With r2SCAN+SOC, we obtain for orthorhombic LaLu<sub>5</sub>IrSe<sub>2</sub> (lanthanum lutetium iridium selenide) in Amm2, orthorhombic (on the lattice of LaLu5IrTe2) a density of states N(E) averaged over approximately E<sub>F</sub> ± 0.2 eV of 0.794 states/eV per atom. Calculations on monoclinic In<sub>2</sub>Ag<sub>2</sub>SiSe<sub>6</sub> in Cc, monoclinic with r2SCAN+rVV10 yield a shear modulus G of 17.0 GPa, an elastic modulus of 44.1 GPa, a Poisson ratio of 0.30, a mass per unit volume of 5.58 g/cm3, a B of 36.4 GPa and an elastic anisotropy (universal index) of 0.23. Measurements on it find a density of 5.5941 g/cm³ (monoclinic, calculated from X-ray cell). Calculations on trigonal CsNiRuCl<sub>6</sub> (cesium nickel ruthenium chloride) in P312, trigonal with HSE06 yield a calculated bandgap of 2.1 eV. Calculations on monoclinic C<sub>10</sub>H<sub>18</sub>CoN<sub>2</sub>O<sub>8</sub> in P2<sub>1</sub>/c, monoclinic with r2SCAN+rVV10 yield an elastic modulus c<sub>46</sub> of 0.4 GPa. With r2SCAN, we obtain for monoclinic ScYGe<sub>2</sub>O<sub>7</sub> in C2, monoclinic a largest electro-optic tensor element r<sub>ij</sub> of 2.05 pm/V, a (n³r)_max of 13.0 pm/V and a maximum electro-optic figure of merit n³r/ε (ε along the field) of 1.24 pm/V. With r2SCAN, we obtain for Rb7H5Se in Cmcm a r2SCAN E<sub>g</sub> w/o SOC of 2.56 eV. Calculations on CsTlV2Br8 in R-3 with HSE06 yield a calculated bandgap of 3.0 eV. Calculations on tetragonal intermetallic TaPd<sub>8</sub> in I4/mmm, tetragonal with r2SCAN yield an elastic modulus c<sub>11</sub> of 313 GPa, an elastic modulus c<sub>12</sub> of 113 GPa, an elastic modulus c<sub>13</sub> of 172 GPa, an elastic modulus c<sub>33</sub> of 250 GPa, an elastic modulus c<sub>44</sub> of 98.9 GPa and an elastic modulus c<sub>66</sub> of 36.1 GPa. With HSE06, we obtain for tetragonal tin(II) oxysulfate in P-42<sub>1</sub>c, tetragonal an electronic contribution to the dielectric constant of 3.41, a refractive index n of 1.85, an optical birefringence of 0.007, a sub-bandgap reflectance of 0.088 and an electronic polarizability volume of 14.4 Å³ per formula unit. With r2SCAN, we obtain for tetragonal Ca<sub>8</sub>MgN<sub>4</sub> (calcium magnesium nitride) in I4/m, tetragonal an elastic modulus c<sub>11</sub> of 67.4 GPa, an elastic modulus c<sub>12</sub> of 45.4 GPa, an elastic modulus c<sub>13</sub> of 26.9 GPa, an elastic modulus c<sub>33</sub> of 115 GPa, an elastic modulus c<sub>44</sub> of 25.3 GPa and an elastic modulus c<sub>66</sub> of 37.9 GPa. With r2SCAN+rVV10, we obtain for a (110)-oriented cubic ordered In<sub>0.25</sub>Ga<sub>0.75</sub>As surface in P-43m, cubic a surface electron affinity χ from a semilocal functional of 4.32 eV and a surface IE (semilocal DFT) of 5.09 eV. Calculations on Y3Ir2AuZn3 in P-62m with r2SCAN yield an elastic modulus c<sub>11</sub> of 157 GPa, an elastic modulus c<sub>12</sub> of 80.3 GPa, an elastic modulus c<sub>13</sub> of 90.6 GPa, an elastic modulus c<sub>33</sub> of 145 GPa and an elastic modulus c<sub>44</sub> of 48.0 GPa. Calculations on orthorhombic intermetallic BaMg<sub>3</sub>Pd<sub>2</sub> in Cmcm, orthorhombic with r2SCAN yield a real part of the dielectric constant at a wavelength of 633 nm of -10 and an ε″(633 nm) of 9.1. With r2SCAN, we obtain for tetragonal intermetallic DyRe<sub>4</sub>Al<sub>8</sub> in I4/mmm, tetragonal a mass per unit volume of 9.02 g/cm3, a formation energy ΔE<sub>cp</sub> relative to the most competing phases of 206 meV/atom and a DOS(E<sub>F</sub>) of 0.78 per eV per atom. Calculations on Li2AgIrCl6 in P-3m1 with PBEsol yield a lowest Γ-point phonon frequency excluding acoustic modes (imaginary reported as negative) of -60.74 cm-1, a mean clamped-ion dielectric constant of 2.886 and a long-wavelength refractive index n<sub>∞</sub> averaged over polarisation directions of 1.699. With r2SCAN, we obtain for tetragonal dinickel boride in I4/mcm, tetragonal (remark: without LO-TO splitting) a highest phonon wavenumber at q = 0 (without LO–TO splitting) of 498 cm-1. With r2SCAN, we obtain for trigonal Ba<sub>3</sub>CaSn<sub>2</sub>O<sub>9</sub> (barium calcium tin oxide) in P-3m1, trigonal a spin contribution to the total magnetic moment with SOC of 2.00 μB per formula unit. Calculations on triclinic C<sub>13</sub>H<sub>7</sub>ClN<sub>2</sub>O<sub>2</sub> in P-1, triclinic with r2SCAN+rVV10 yield an average electron effective mass of 6.30 mₑ. With r2SCAN, we obtain for Zr<sub>32</sub>Cu<sub>31</sub>Ta<sub>19</sub>P<sub>18</sub> metallic glass (remark: a learned potential made the glass; not converged) a Seebeck coefficient S at 300 K of 0.9 μV/K. Calculations on NbMnSi in Pnma with r2SCAN yield a shear modulus G of 123 GPa, an elastic modulus of 301 GPa, a Poisson ratio of 0.23, a mass per unit volume of 6.90 g/cm3, a B of 185 GPa and an elastic anisotropy (universal index) of 0.49. With r2SCAN shifted to the HSE06 gap, we obtain for monoclinic SrMgUO<sub>5</sub> (strontium magnesium uranium oxide) in C2/c, monoclinic a refractive index n for 589 nm light polarised at 8° to the c axis of 1.90, a b-axis refractive index at 589 nm of 1.91 and a 589 nm index of refraction with vibration direction approximately normal to (100) of 1.94. Calculations on tetragonal intermetallic Ba<sub>2</sub>MgAg<sub>4</sub>Ga<sub>3</sub> in P-4m2, tetragonal with r2SCAN (remark: metallic, and in good metals electrons carry most of the heat) yield a Pugh's ratio B/G of 5.00, a compressional wave velocity of 3.11 km/s, a shear sound velocity of 1.23 km/s, a Debye sound velocity v<sub>D</sub> of 1.40 km/s, a θ<sub>D</sub> of 144 K and a minimum lattice thermal conductivity of 0.37 W/(m·K). Calculations on tetragonal LaMnIrGe<sub>2</sub> (lanthanum manganese iridium germanide) in I-4m2, tetragonal with r2SCAN yield an E<sub>f</sub> of -0.8 eV per atom. With r2SCAN+SOC, we obtain for n-type conduction in trigonal YbZn<sub>2</sub>As<sub>2</sub> (ytterbium zinc arsenide) in P-3m1, trigonal (remark: The undoped crystal's own electrons and holes change the coefficient by 10 μV/K or more up to 10²⁰ per cm³ at 300 K, up to 10²¹ at 600 K and up to 10²¹ at 900 K, and the second set's often at heavier doping and lower temperature too. Those values hang on the overlap, and on giving electrons and holes the same relaxation time. r2SCAN can close a real gap. HSE06 gives these bands a gap of 0.55 eV) a Seebeck coefficient at 900 K and a carrier concentration of 1e+18 cm⁻³ of -82 μV/K, a Seebeck coefficient at 900 K and a carrier concentration of 1e+19 cm⁻³ of -82 μV/K, a Seebeck coefficient at 900 K and a carrier concentration of 1e+20 cm⁻³ of -81 μV/K and a Seebeck coefficient at 900 K and a carrier concentration of 1e+21 cm⁻³ of -73 μV/K. With r2SCAN, we obtain for Ti8NiAg3 in P4/mmm a mean Bader atomic volume of nickel of 17.6 Å³ and a mean Bader atomic volume of silver of 22.0 Å³. With r2SCAN+rVV10, we obtain for cubic ordered Hf<sub>0.25</sub>Ti<sub>0.75</sub>RhAs in P-43m, cubic an average electron effective mass of 0.62 mₑ. Calculations on hexagonal MoSe<sub>2</sub>(0001) covered by hexagonal PrBr<sub>3</sub>(10-10) with r2SCAN+rVV10 yield a work of separation of 0.183 J m-2, a shortest distance across the interface of 3.57 angstrom and an interfacial dipole of -0.0674 eV. With r2SCAN+DMFT at 600 K with U = 3.8 eV and a fixed double counting, we obtain for Ti6PtIn in Fm-3m (u: 3.8, double counting: fixed, bands: r2scan, kelvin: 600) a relative DMFT spectral weight of the magnetic ions at the poorer gap edge (taken as 0 for no gap or a gap set by a wide band) of 0.00 %. With r2SCAN+U+rVV10, we obtain for monoclinic Ga<sub>2</sub>MnBr<sub>2</sub>Cl<sub>6</sub> in C2/m, monoclinic a conduction-band effective mass 11° off the bc-plane normal of 0.42 mₑ, a m<sub>e</sub>* at 11° from c of 0.75 mₑ and a b-axis electron effective mass of 0.77 mₑ. With GW (G0W0@PBEsol), we obtain for hexagonal yttrium nitride in P6<sub>3</sub>/mmc, hexagonal (+3% shear strain between [1-100] and [11-20]) a calculated minimum direct energy gap of 1.856 eV. In experiments on unstrained YN (Fm-3m), the smallest direct gap is 1.45 eV (powder, optical absorption edge). With MACE-MPA-0+D3(BJ) (machine-learned potential), we obtain for rhombohedral ordered InSe<sub>0.75</sub>S<sub>0.25</sub> in R3m, rhombohedral a lowest Γ-point phonon frequency excluding acoustic modes (imaginary reported as negative) of 17.29 cm-1. With r2SCAN, we obtain for cubic intermetallic TiCu<sub>4</sub>Sn in F-43m, cubic an average net Bader charge per Ti atom of 1.25 e, an average net Bader charge per Cu atom of -0.28 e and an average net Bader charge per Sn atom of -0.12 e.